Simulation summary

crystal  space group  system  method  mean atomic volume [Å³/atom]  measured
ordered Hf$_{0.75}$Ti$_{0.25}$N  Pm$\bar{3}$m  -  PBE  11.2  -
Li$_3$Au  Fm$\bar{3}$m  uniaxial [001] strain of +1.5%  PBEsol  15.0  unstrained Li3Au (Fm-3m): volume = 15.64 Å³/atom (diffraction)
cubic Laves phase NaPt$_2$  -  -  rev-vdW-DF2  17.8  volume = 17.45 Å³/atom (diffraction)
Li$_2$ZnGa  F$\bar{4}$3m  -  r2SCAN+rVV10  14.1  -
Ba$_4$CdGa  P4/mmm  -  r2SCAN  45.6  -
ordered Al$_{0.25}$Ga$_{0.75}$P  P$\bar{4}$3m  -  PET-OMat-S (machine-learned potential)  20.9  -
SnP$_2$S$_7$  C2  -  r2SCAN+rVV10  26.3  -
Pr$_5$Si$_3$O$_{12}$N  P6$_3$/m  -  r2SCAN  13.8  -
NaBaSc(BO$_3$)$_2$  R$\bar{3}$  -  r2SCAN  12.5  -
KAuTe  P6$_3$/mmc  -  HSEsol  30.6  volume = 30.36 Å³/atom (diffraction)
NbAl  I4$_1$/amd  -  CHGNet 0.3.0 (machine-learned potential)  16.9  -
rock-salt ZrC  Fm$\bar{3}$m  at 4 GPa  PBE  12.8  ZrC (Fm-3m) at ambient pressure: volume = 12.98 Å³/atom (298 K, diffraction)
BaCuB$_2$O$_5$  C2  -  PBE  13.7  volume = 13.04 Å³/atom (diffraction)
rock-salt BaSe  -  -  PET-OMAD-S (machine-learned potential)  35.3  volume = 35.94 Å³/atom (diffraction)
Ba5As3H  P63/mcm  -  r2SCAN+rVV10  32.0  -
ordered In$_{0.5}$Al$_{0.5}$N  R$\bar{3}$m  ε$_{biax}$ = -1% in the (0001) plane  PBE  10.6  -